{"compound": "Al3Zn2Ag", "space_group": "P2/m", "method": "PET-OMAD-S (machine-learned potential)", "remark": "doubtful", "volume per atom [Å^3/atom]": 15.5}
{"compound": "RuZr2Si2", "space_group": "Immm", "method": "r²SCAN", "volume per atom [Å^3/atom]": 16.7}
{"compound": "zinc tin arsenide", "space_group": "R3m", "observed": "ZnSnAs2 (I-42d): volume 25.04 Å³/atom (diffraction)", "method": "GGA-PBEsol", "volume per atom [Å^3/atom]": 24.9}
{"compound": "GaFeTi", "space_group": "I4mm", "method": "BLYP", "volume per atom [Å^3/atom]": 14.5}